Formula  Space group  System  Method  Volume [A^3/atom]  observed
La2Zn5Al3  P-4m2  -  DFT-PBEsol  19.4  -
As1 Ga2 In2 P3  #6  -  DFT-PBEsol  23.4  -
Cu1 Mg3 Ni2  #65  -  DFT-r2SCAN  14.2  -
AlB2-type TiB2  P6/mmm  -  CHGNet 0.3.0 (machine-learned potential)  8.6  volume = 8.59 Å³/atom (diffraction)
Hf1 P4 Ta3  #221  -  DFT (LDA)  15.9  -
Cd1 S1 Se1 Zn1  #186  biaxial ε_∥ = -1%, (10-10) plane  PET-OMAD-S+D3(BJ) (machine-learned potential)  22.6  -
Lu2Zr2O7  Amm2  -  DFT-r2SCAN  12.4  -
LaFeGe3  I4mm  -  r2SCAN+rVV10  18.6  volume = 19.01 Å³/atom (295 K, diffraction)
C9H4FeN2O4  #14  -  r2SCAN+rVV10  9.7  -
Y5Co2Pt  I4/mcm  -  DFT-r2SCAN  23.2  -
C8H20Cl3NPd  #71  -  r2SCAN+rVV10  10.2  -
As2 Eu1 Ga2 O7  #155  -  DFT-r2SCAN  16.1  -